Simulation summary

| compound | space group | case | method | remark | result | measured |
|---|---|---|---|---|---|---|
| W$_{2}$CuBiO$_{8}$ | P$\bar{1}$, no. 2 | electrons | HSE06 with spin–orbit coupling | - | Seebeck coefficient at 900 K (doping 1e+18 per cm³) -721 μV/K; Seebeck coefficient at 900 K (doping 1e+19 per cm³) -523 μV/K; Seebeck coefficient at 900 K (doping 1e+20 per cm³) -326 μV/K; Seebeck coefficient at 900 K (doping 1e+21 per cm³) -138 μV/K | - |
| CdCN2 | R-3m | gap: HSE06 | the Bethe-Salpeter equation (on r2SCAN's bands) | - | binding energy of the lowest singlet exciton by the Bethe-Salpeter equation 0.364 eV; separation of the lowest singlet from the first that isn't dark 364 meV; height of the lowest singlet exciton above the lowest triplet 50.8 meV | - |
| MoHf$_{5}$ | Cmmm, no. 65 | - | BEEF-vdW | - | density of states within about 0.2 eV of the Fermi level 1.064 states/eV per atom | - |
| Mo$_{2}$TaB$_{2}$(110) surface | P4/mbm, no. 127 | Mo termination above 2 Ta | r2SCAN | - | work function 4.7 eV | - |
| C$_{14}$H$_{16}$N$_{8}$O$_{4}$Pt | P$\bar{1}$, no. 2 | - | r2SCAN+rVV10 | - | energy above hull 305 meV/atom; cohesive energy 4.80 eV/atom; density 2.16 g/cm³; formation energy with spin-orbit coupling -0.123 eV/atom | - |
| scheelite-type VYO$_{4}$ | - | calculated at 600 K | r2SCAN | - | lattice thermal conductivity (a) 4.2 W/(m K); lattice thermal conductivity (b) 4.2 W/(m K); lattice thermal conductivity (c) 3.5 W/(m K) | - |
| MgSrBaSb$_{2}$ | Cmc2$_{1}$, no. 36 | - | r2SCAN+rVV10 | - | energy above hull 0.0 meV/atom; cohesive energy 3.48 eV/atom; density 4.63 g/cm³; formation energy with spin-orbit coupling -1.169 eV/atom | - |
| perovskite OsNaO$_{3}$ | - | - | optB86b-vdW | in its own antiferromagnetic order | net magnetic moment 0.0 μB/atom | - |
| Ag$_{6}$Sr$_{2}$Ba(10$\bar{1}$0) surface | P6/mmm, no. 191 | thickness t = 21.4 Å | PBEsol | - | surface energy 0.8 J/m2 | - |
| Sr2Mg12Ag5 | R-3m | - | r2SCAN | - | width of hyperbolic range 0.00 eV; mean interband ε2 from 800 to 2500 nm 54 | - |
| TaTiP | Pnma, no. 62 | - | r2SCAN | - | colour CIELAB (L*) 79; colour CIELAB (a*) 0.00; colour CIELAB (b*) 3; colour CIELAB (C*) 3 | - |
| AgBaAs | P6$_{3}$/mmc, no. 194 | - | r2SCAN+rVV10 | - | electron mass (in the ab plane) 0.090 m_e; electron mass (along c) 0.54 m_e | - |
| Cu3(SeO3)2Cl2 | P-1 | - | r2SCAN+U | - | volume 16 Å³/atom | volume = 15.50 Å³/atom (diffraction) |
| Ba4Ir3O10 | P21/c | - | r2SCAN | - | highest mode slope 10.1 cm-1/GPa; highest mode Gruneisen parameter 1.69; least Gruneisen parameter of modes from 50 cm-1 0.32; bulk modulus 110 GPa | - |
| La0.5Bi0.5AlO3/SrZr0.5Ge0.5O3 on LSAT(001) | - | - | a dielectric-dependent hybrid with spin–orbit coupling | this method failed a lab check: barrier for electrons | electron barrier from the first layer into the second 1.698 eV | - |
| AgPd$_{8}$Ca$_{3}$ | R3m, no. 160 | - | r2SCAN | - | nearest neighbours (Pd–Pd) 2.67 Å; nearest neighbours (Ca–Pd) 3.02 Å; nearest neighbours (Pd–Ag) 3.04 Å | - |
| C20H32CdN4O6S2 | P-1 | (101) surface, ending in O (out of OH2S) over H, H (out of CH3), CH2 (out of CH3), H2S (out of OH2S) and N | r2SCAN+rVV10 | - | surface energy 0.2 J/m2 | - |
| AlMn$_{8}$Zr$_{3}$ | Cm, no. 8 | - | r2SCAN | - | elastic constant (C44) 58.9 GPa; elastic constant (C55) 56.9 GPa; elastic constant (C66) 60.7 GPa; elastic constant (C15) 5.5 GPa; elastic constant (C25) -8.9 GPa; elastic constant (C35) 8.0 GPa | - |
| La2InSn | Amm2 | - | r2SCAN | - | net magnetic moment 0.2 μB/atom | - |
| TcCuCsBr$_{6}$ | P312, no. 149 | - | r2SCAN+rVV10 | - | distance to the next valence band of its spin 0.02 eV | - |
| AgScLa | P4/nmm, no. 129 | - | r2SCAN | - | permittivity at 633 nm (ε1) -6.1; permittivity at 633 nm (ε2) 22 | - |
| wurtzite-stannite ZnCu$_{2}$GeS$_{4}$ | Pmn2$_{1}$, no. 31 | Ge-site Sb | r2SCAN with HSE06 band edges | - | transition level above valence band (+1/0) 0.71 eV; transition level below conduction band (+1/0) 1.07 eV; transition level above valence band (0/-1) 1.14 eV; transition level below conduction band (0/-1) 0.63 eV | - |
| amorphous Se-Ge-Sb (20 at.% Ge and 14 at.% Sb, balance Se) | - | - | r2SCAN+rVV10 | a learned potential made the glass; this method failed its lab check; its conductivities tend to be low | Allen-Feldman thermal conductivity (100 K) 0.127 W/(m K); Allen-Feldman thermal conductivity (150 K) 0.135 W/(m K); Allen-Feldman thermal conductivity (200 K) 0.139 W/(m K); Allen-Feldman thermal conductivity (250 K) 0.140 W/(m K); Allen-Feldman thermal conductivity (400 K) 0.143 W/(m K); Allen-Feldman thermal conductivity (500 K) 0.143 W/(m K) | - |
| CdMg$_{2}$S$_{3}$ | P$\bar{3}$m1, no. 164 | - | HSE06 | - | calculated least direct gap 3.43 eV | - |